First-principles data

When Nowotny–Juza lithium zinc arsenide is calculated with r2SCAN+rVV10, the atomic volume is 17.0 Å^3/atom.

We ran PET-OMat, quasi-harmonic to first order (on a structure that the potential relaxed and DFT didn't) on Ti4CO2N in R-3m and found that its direction-averaged linear CTE at room temperature (MLIP) is 8.0 10⁻⁶/K, its linear thermal expansivity α averaged over 300–1000 K with a machine-learned force field is 9.6 10⁻⁶/K, its Grüneisen parameter γ at room temperature (MLIP) is 1.61, its MLIP-predicted coefficient of thermal expansion αa at room temperature is 9.2 10⁻⁶/K, its b-axis CTE at room temperature (ML potential) is 9.2 10⁻⁶/K and its thermal expansion coefficient along the c axis at room temperature from a machine-learned potential is 5.5 10⁻⁶/K.

When LaTeI in P2_1/c is calculated with r2SCAN+D4, the atomic volume is 39.7 Å^3/atom.

As measured, BP (F-43m) has a band gap of 2.0 eV (zinc blende). When cubic boron phosphide is calculated with HSE06@PBE, the computed bandgap is 1.97 eV.

Measurements on CaHI (P4/nmm) find a density of 3.65 g/cm³ (PbClF type, 298 K). When CaHI in P4/nmm is calculated with r2SCAN+rVV10, the mass density is 3.97 g/cm^3, the formation energy ΔEcp relative to the most competing phases is -33 meV/atom and the atomisation energy per atom is 3.31 eV/atom.

We ran HSE06 hybrid DFT on Ru2SnGe2 in P-4c2 and found that its computed smallest direct gap is 0.81 eV.

We ran r2SCAN+rVV10 on Cs2TlAsI6 in R-3 and found that its electron effective mass m* is 0.29 m₀.

Experimentally, NaF (Fm-3m) at ambient pressure has a volume of 12.49 Å³/atom (341 K, diffraction). When rock-salt NaF in Fm-3m (at 6 GPa) is calculated with PET-OMAD-S (machine-learned potential), the atomic volume is 11.3 Å^3/atom.

When NiAs-type magnesium oxide in P6_3/mmc is calculated with r2SCAN+U, the net magnetization is 0.00 μ_B/atom.

We ran r2SCAN meta-GGA on Ca7FeTe8 in P3m1 and found that its mass density is 4.40 g/cm^3, its formation energy ΔEcp relative to the most competing phases is 63 meV/atom and its atomisation energy per atom is 3.98 eV/atom.

We ran DFT-LDA on CaMg2As2 in P-3m1 and found that its computed min. direct gap is 1.623 eV.

We ran r2SCAN meta-GGA on Rb3Nb3O6(BO3)2 in P31m and found that its maximum electromechanical coupling coefficient k_t² is 45.4 %, its highest longitudinal piezoelectric charge constant is 35.9 pC/N, its maximum longitudinal piezoelectric constant e33 is 3.31 C/m², its maximum e31,f is 2.01 C/m², its highest longitudinal piezoelectric g constant is 152.0 mV m/N and its maximum piezoelectric energy-harvesting FOM (e31,f)²/(ε_0ε_r) is 19.0 GPa.

We ran r2SCAN+rVV10 on Cs3Zn4Sb5O18 in P-1 and found that its formation energy per atom is -1.69 eV/atom.

When RuRh3As12 in R-3 is calculated with DFT (PBEsol), the direction-averaged CLTE (PBEsol, full QHA, T = 300 K) is 7.1 10⁻⁶/K and the degree of compensation of positive thermal expansion by NTE modes at room temperature, calculated with PBEsol is 1 %.

We ran r2SCAN+D4 on H3POCl2 in P1 and found that its computed bandgap is 3.60 eV.

As measured, TlI (Cmcm) has a band gap of 2.79 eV. We ran HSE06 hybrid DFT on thallium(I) iodide (TlI) in I4/m and found that its computed bandgap is 2.80 eV.

When pyrite-type platinum diantimonide is calculated with r2SCAN meta-GGA, the mean absorption cross section per unit volume of a small sphere in water at wavelengths from 400 to 700 nm is 7.0 μm² per μm³.

We ran r2SCAN+rVV10 on Hg4CdO5 in C2 and found that its atomic volume is 15.4 Å^3/atom.

When rock-salt titanium carbide is calculated with DFT (PBEsol), the line resistivity at 8 nm linewidth and 300 K (square cross-section) is 35.2 uOhm cm.

When LiIn3Bi in Cm is calculated with r2SCAN+rVV10, the atomic volume is 25.7 Å^3/atom.

Experiment gives YAl3(BO3)4 (R32) a highest zone-centre phonon of 1353 cm⁻¹ (powder, IR absorption in KBr). We ran r2SCAN meta-GGA on YAB (YAl3(BO3)4) in R32 (remark: without LO-TO splitting) and found that its highest-frequency Γ mode without LO–TO splitting is 1351 cm-1.

When Cs2LiF3 in Cmcm is calculated with r2SCAN meta-GGA, the net magnetization is 0.00 μ_B/atom.

We ran DFT (PBEsol) on SnSiO4 in I-4 (remark: doubtful) and found that its directionally averaged hole effective mass (harmonic mean) is 4.945 m₀.

We ran DFT (PBEsol) on PtTe in P-6m2 and found that its minimum optical phonon frequency ω_min at the Γ point (imaginary modes negative) is 56.79 cm-1.

When BeMoO4 in I-4 is calculated with DFT (PBEsol), the elastic stiffness c33 is 105.9 GPa, the elastic stiffness c44 is 36.30 GPa, the ν (Hill average) is 0.350, the longitudinal sound velocity vl (polycrystalline) is 7.046 km s⁻¹, the speed of sound (shear waves, polycrystal) is 3.383 km s⁻¹ and the Debye characteristic temperature from elastic data is 419.3 K.

Experimentally, AgSbS2 (miargyrite, monoclinic, Cc) has a band gap of 1.72 eV (powder, diffuse reflectance spectroscopy). We ran r2SCAN+rVV10 on AgSbS2 in C2/c and found that its computed smallest direct gap is 1.45 eV.

When CoO in P63/mmc is calculated with r2SCAN+U, the saturation magnetisation μ_0M_s is 0.00 T.

We ran HSE06@PBE on lithium sodium carbonate (NaLiCO3) in C2/m and found that its computed bandgap is 6.00 eV.

We ran DFT (PBE) on CsIn2As2 in I4/mmm and found that its formation energy per atom is -0.32 eV/atom.

We ran r2SCAN meta-GGA on Li2Fe3Ni9Si4P3 in P-6 and found that its mass density is 6.14 g/cm^3, its atomisation energy per atom is 4.70 eV/atom and its DOS(EF) is 0.351 per eV per atom.

We ran r2SCAN meta-GGA on CaRh4P3 in P4/mmm and found that its mass density is 7.56 g/cm^3, its formation energy ΔEcp relative to the most competing phases is 5 meV/atom, its atomisation energy per atom is 5.25 eV/atom and its DOS(EF) is 0.35 per eV per atom.

As measured, ZnS (β, F-43m) at ambient pressure has a band gap of 3.6 eV (0 K). When zinc-blende ZnS in F-43m (at 4.5 GPa) is calculated with WC, the computed bandgap is 2.26 eV.